{"compound": "O9 Sc2 Sn3", "space_group": "P63/mcm", "method": "r2SCAN meta-GGA", "volume [Å³ per atom]": 14}
{"compound": "NbRuMo", "space_group": "P3m1", "method": "MS-PBEl", "volume [Å³ per atom]": 16}
{"compound": "Cs1 Lu1 S2", "space_group": "P63/mmc", "method": "r2SCAN+rVV10", "volume [Å³ per atom]": 27}
{"compound": "Bi4AuTe7", "space_group": "P-3m1", "method": "r2SCAN+rVV10", "volume [Å³ per atom]": 33}
{"compound": "Sr6SiGeO2", "space_group": "Imm2", "system": "at 1.5 GPa", "method": "HSE06 hybrid DFT", "volume [Å³ per atom]": 25}
{"compound": "Li3 Nb1 Se2 Te2", "space_group": "Cmm2", "method": "r2SCAN meta-GGA", "volume [Å³ per atom]": 33}
{"compound": "TaPt", "space_group": "P4/mmm", "method": "MACE-MPA-0 (machine-learned potential)", "volume [Å³ per atom]": 16}
{"compound": "Fe1 O9 Ru1 Sr3 Zr1", "space_group": "P3m1", "method": "DFT (PBEsol)", "volume [Å³ per atom]": 12}
{"compound": "Br1 Ce2 La1 O4", "space_group": "P2/m", "method": "r2SCAN+U", "volume [Å³ per atom]": 20}
{"compound": "NiAs-type niobium(II) sulfide", "space_group": "P63/mmc", "experimental value": "volume = 15.42 Å³/atom (diffraction)", "method": "DFT (PBEsol)", "volume [Å³ per atom]": 15}
{"compound": "O11 Pr2 Te4", "space_group": "C2/c", "experimental value": "volume = 14.89 Å³/atom (diffraction)", "method": "HSE06 hybrid DFT", "volume [Å³ per atom]": 16}
{"compound": "TiMo3S4Te4", "space_group": "P3m1", "system": "-1% uniaxial strain along [11-20]", "method": "r2SCAN+D3(BJ)", "volume [Å³ per atom]": 22}
{"compound": "Er2 In2 La2 O1", "space_group": "I4/mmm", "method": "HSEsol", "volume [Å³ per atom]": 26}
{"compound": "Al1 Mo3 Nb2", "space_group": "P2/m", "method": "HSE06 hybrid DFT", "volume [Å³ per atom]": 16}
{"compound": "Mg1 Ni2 O3", "space_group": "Immm", "method": "DFT (PBEsol)", "volume [Å³ per atom]": 9}
{"compound": "Co1 Ge2 Zr1", "space_group": "P4/nmm", "method": "r2SCAN meta-GGA", "volume [Å³ per atom]": 16}
{"compound": "C3 Ta3 W2 Zr1", "space_group": "P3m1", "method": "PET-OMat-S (machine-learned potential)", "volume [Å³ per atom]": 14}
{"compound": "Cu2 Pd3 Y2", "space_group": "C2/m", "method": "r2SCAN meta-GGA", "volume [Å³ per atom]": 18}
{"compound": "Cu3SbSe4", "space_group": "I-42m", "experimental value": "volume = 22.59 Å³/atom (diffraction)", "method": "vdW-DF3-opt1", "volume [Å³ per atom]": 22}
{"compound": "moly disulfide (MoS2)", "space_group": "P-6m2", "experimental value": "MoS2 (R3m): volume = 17.68 Å³/atom (diffraction)", "method": "r2SCAN+rVV10", "volume [Å³ per atom]": 20}
{"compound": "Al1 Cl4 Rb1", "space_group": "Pnma", "method": "r2SCAN+rVV10", "volume [Å³ per atom]": 29}
{"compound": "C1 Mn4 N1 Zn2", "space_group": "P-3m1", "method": "r2SCAN meta-GGA", "volume [Å³ per atom]": 12}
{"compound": "Mg1 Sc1 Y1 Zn1", "space_group": "P4mm", "method": "r2SCAN meta-GGA", "volume [Å³ per atom]": 23}
{"compound": "Cu4 Te4 Ti1", "space_group": "I-42m", "method": "DFT (PBEsol)", "volume [Å³ per atom]": 23}